Computed values

K2(HF)4(HF2)F (P2_1/c) was studied in r²SCAN, where its volume equals 11.8 A^3/atom. In experiments on it, the volume is 12.23 Å³/atom (diffraction). Within r²SCAN, the magnesium lanthanum oxide MgLa3O (Pm-3m) (under uniaxial strain of -2% in the [001] direction) is found to have a volume of 26.6 A^3/atom. Within r²SCAN, Ce2H4S (R-3m) is found to have a volume of 14.0 A^3/atom. Li8Be5(BO3)6 (P-1) was studied in r²SCAN, where its volume equals 8.4 A^3/atom. Experimentally, Li8Be5(BO3)6 (P-1) has a volume of 8.52 Å³/atom (293 K, diffraction). Within r2SCAN+rVV10, the scandium iridium sulfide ScIrS3 (R-3) is found to have a volume of 19.4 A^3/atom. Within r2SCAN+rVV10, C4H4CoN2O10V4 (P21/m) is found to have a volume of 11.1 A^3/atom. Within r²SCAN, CaAlSn5 intermetallic (Cmc2_1) is found to have a volume of 29.7 A^3/atom. Within r²SCAN, the barium bismuth sulfide Ba2Bi2S5 (C2/m) is found to have a volume of 30.4 A^3/atom. Within r²SCAN, In2GaNSb2 (P-4m2) is found to have a volume of 25.5 A^3/atom. Within r²SCAN, the lanthanum scandium carbide LaScC (Pmmn) is found to have a volume of 23.3 A^3/atom. Hf2SbN2 (Fddd) was studied in r²SCAN, where its volume equals 19.3 A^3/atom. Within r2SCAN+D3(BJ), the bismuth rhodium chloride BiRhCl6 (C2) is found to have a volume of 26.6 A^3/atom. Within r²SCAN, Li4Pb2S5O (Cm) is found to have a volume of 20.7 A^3/atom. Within HSE, V2IrRh5 (I4/mmm) is found to have a volume of 13.3 A^3/atom. YZn2Ga intermetallic (Cmcm) was studied in GGA-PBEsol, where its volume equals 17.7 A^3/atom. Within HSE, calcium manganite (CaMnO3) (Pnma) is found to have a volume of 10.2 A^3/atom. 4H-tin disulfide (P6_3mc) was studied in rev-vdW-DF2, where its volume equals 23.1 A^3/atom. Au2AlInO4 (R-3m) was studied in GGA-PBEsol, where its volume equals 12.8 A^3/atom. Within GGA-PBEsol, AlH3 (R-3c) is found to have a volume of 8.0 A^3/atom. Experimentally, AlH3 (Pnnm) has a volume of 9.52 Å³/atom (293 K, diffraction). Ca3ZnAl2Si3 (P-62m) was studied in r²SCAN, where its volume equals 22.1 A^3/atom. Within r²SCAN, vanadium aluminum carbide (V2AlC) (R-3m) is found to have a volume of 12.1 A^3/atom. Within r²SCAN, the lanthanum gold germanide La2Au2Ge3 (Cmcm) is found to have a volume of 22.4 A^3/atom. the zirconium aluminum germanide ZrAl2Ge (I4/mmm) was studied in r2SCAN+rVV10, where its volume equals 17.2 A^3/atom. Within GGA-PBEsol, the lanthanum silver indium oxide LaAg2InO4 (P-3m1) is found to have a volume of 17.0 A^3/atom. Zn2SeTe (R3m) (ordering with R3m symmetry, 50% of pairs unlike) was studied in r²SCAN, where its volume equals 25.6 A^3/atom. the zirconium vanadium gold nitride Zr2VAuN (P4/mmm) was studied in MACE-MPA-0 (machine-learned potential), where its volume equals 15.8 A^3/atom. the zinc indium aluminum oxide Zn4InAlO7 (P6_3/mmc) (under uniaxial strain of -1.6% in the [1-100] direction) was studied in r²SCAN, where its volume equals 11.5 A^3/atom. TaPt2S3Se3 (P3m1) was studied in rev-vdW-DF2, where its volume equals 20.5 A^3/atom. Within HSEsol, SbTe5 (P2/m) is found to have a volume of 31.4 A^3/atom. the lanthanum iron manganese silicide LaFeMnSi2 (I-4m2) was studied in MACE-MPA-0 (machine-learned potential), where its volume equals 16.8 A^3/atom. Within MACE-MPA-0 (a learned potential that was trained on PBE), at its own relaxed structure and not DFT's, AuCu3-type LaPd3 is found to have a volume of 19.2 A^3/atom. Measurements on LaPd3 (Pm-3m) find a volume of 18.85 Å³/atom (diffraction). Within BEEF-vdW, the hafnium platinum selenide Hf3PtSe8 (P-3m1) is found to have a volume of 26.9 A^3/atom.